Crystal & Symmetry & Case & Theory & Remark & Result & experiment \\
\hline
TaCu$_{2}$Al$_{5}$ intermetallic & No. 139 & pressure: 6 GPa & vdW-DF3-opt1 & - & near-Fermi-level density of states (DOS, window half-width ≈ 0.2 eV) 0.367 states/eV per atom & - \\
titanium boride (Ti$_{2}$B) & No. 166 & - & SOGGA & - & near-Fermi-level density of states (DOS, window half-width ≈ 0.2 eV) 0.897 states/eV per atom; mean Fermi velocity ⟨v$_{F}$⟩ 2.410 10⁵ m/s & - \\
ordered In$_{0.5}$Ga$_{0.5}$Sb & No. 160 & - & DFT (LDA) & - & near-Fermi-level density of states (DOS, window half-width ≈ 0.2 eV) 0.039 states/eV per atom & - \\
Ag$_{2}$InAuSn$_{2}$ intermetallic & No. 115 & - & BEEF-vdW & - & near-Fermi-level density of states (DOS, window half-width ≈ 0.2 eV) 0.423 states/eV per atom & - \\
Mn$_{4}$SiC$_{2}$As & No. 187 & - & DFT (LDA) & not the ground state & near-Fermi-level density of states (DOS, window half-width ≈ 0.2 eV) 0.810 states/eV per atom; spin polarisation in the vicinity of the Fermi level -7.74 %; maximum site-projected spin moment 1.283 μB & - \\
delafossite PtCoO$_{2}$ & - & - & hybrid DFT (HSE06) & - & near-Fermi-level density of states (DOS, window half-width ≈ 0.2 eV) 0.063 states/eV per atom & - \\
Co$_{7}$Cu intermetallic & No. 225 & - & DFT (r2SCAN) & - & near-Fermi-level density of states (DOS, window half-width ≈ 0.2 eV) 0.869 states/eV per atom; spin polarisation in the vicinity of the Fermi level -68.29 %; maximum site-projected spin moment 1.932 μB & - \\
YCoAl$_{2}$ intermetallic & No. 63 & uniaxial strain ∥ [100]: +0.5% & DFT (r2SCAN) & - & near-Fermi-level density of states (DOS, window half-width ≈ 0.2 eV) 0.722 states/eV per atom; strain energy E$_{s}$ 0.196 meV/atom; tension-positive uniaxial stress 0.616 GPa & - \\
calcium copper germanide (CaCu$_{6}$Ge$_{2}$) & No. 123 & - & WC & - & near-Fermi-level density of states (DOS, window half-width ≈ 0.2 eV) 0.291 states/eV per atom & - \\
Sn$_{4}$PbGeSi$_{2}$ & No. 8 & biaxially strained by -1.5% in the (001) plane & HSEsol & - & near-Fermi-level density of states (DOS, window half-width ≈ 0.2 eV) 0.037 states/eV per atom; strain energy E$_{s}$ 4.128 meV/atom; average in-plane stress (tensile positive) -1.585 GPa & - \\
ScRhCu$_{2}$ intermetallic & No. 139 & - & hybrid DFT (HSE06) & - & near-Fermi-level density of states (DOS, window half-width ≈ 0.2 eV) 0.253 states/eV per atom; mean Fermi velocity ⟨v$_{F}$⟩ 6.011 10⁵ m/s & - \\
HfAgNiCu intermetallic & No. 47 & lattice parameters set to HfRhNiCu values & DFT (LDA) & - & near-Fermi-level density of states (DOS, window half-width ≈ 0.2 eV) 1.201 states/eV per atom; mean Fermi velocity ⟨v$_{F}$⟩ 2.575 10⁵ m/s; maximum site-projected spin moment 0.000 μB & - \\
BiSbAs$_{2}$ & No. 160 & uniaxial strain ∥ [1$\bar{1}$00]: +0.5% & HSEsol & - & near-Fermi-level density of states (DOS, window half-width ≈ 0.2 eV) 0.099 states/eV per atom & - \\
AuAg$_{4}$Al intermetallic & No. 65 & (100) surface, 7.8 Å slab & r2SCAN+SOC & - & near-Fermi-level density of states (DOS, window half-width ≈ 0.2 eV) 0.358 states/eV per atom & - \\
LaNi$_{2}$Zn$_{5}$ intermetallic & No. 71 & - & BLYP & - & near-Fermi-level density of states (DOS, window half-width ≈ 0.2 eV) 0.533 states/eV per atom & - \\
gamma-CuTi-type TiAg & - & - & SCAN & - & near-Fermi-level density of states (DOS, window half-width ≈ 0.2 eV) 0.388 states/eV per atom; mean Fermi velocity ⟨v$_{F}$⟩ 4.705 10⁵ m/s & - \\
platinum manganese & No. 51 & - & HSEsol & not the ground state; doubtful & near-Fermi-level density of states (DOS, window half-width ≈ 0.2 eV) 0.286 states/eV per atom; spin polarisation in the vicinity of the Fermi level -18.65 %; maximum site-projected spin moment 4.333 μB & MnPt (P4/mmm): ordered moment 4.3 μB (powder, for Mn, 295 K, neutron diffraction) \\
Y$_{4}$CNO$_{2}$ & No. 139 & - & DFT (r2SCAN) & - & near-Fermi-level density of states (DOS, window half-width ≈ 0.2 eV) 0.175 states/eV per atom & - \\
Zr$_{2}$Co$_{2}$Li intermetallic & No. 71 & under uniaxial strain of -3% in the [010] direction, other dimensions fixed & MS2 & doubtful: the average over energy may be far from the value at the Fermi level itself, and can even change the other way & near-Fermi-level density of states (DOS, window half-width ≈ 0.2 eV) 0.765 states/eV per atom & - \\
MgLa$_{2}$Co$_{2}$ intermetallic & No. 127 & - & hybrid DFT (HSE06) & - & near-Fermi-level density of states (DOS, window half-width ≈ 0.2 eV) 0.618 states/eV per atom & - \\
ytterbium nickel arsenide (YbNi$_{4}$As$_{2}$) & No. 136 & (001) surface, 3.7 Å slab & DFT (r2SCAN) & doubtful & near-Fermi-level density of states (DOS, window half-width ≈ 0.2 eV) 2.315 states/eV per atom & - \\
CrNbCN & No. 160 & (11$\bar{2}$0) surface, 7.6 Å slab & DFT-PBEsol & - & near-Fermi-level density of states (DOS, window half-width ≈ 0.2 eV) 0.518 states/eV per atom; spin polarisation in the vicinity of the Fermi level 7.91 %; maximum site-projected spin moment 1.710 μB & - \\
MgZnGa intermetallic & No. 187 & (11$\bar{2}$0) surface, 6.5 Å slab & DFT (r2SCAN) & - & near-Fermi-level density of states (DOS, window half-width ≈ 0.2 eV) 0.327 states/eV per atom & - \\
NbMo$_{4}$Pt$_{2}$Ru intermetallic & No. 115 & - & HISS & - & near-Fermi-level density of states (DOS, window half-width ≈ 0.2 eV) 0.280 states/eV per atom & - \\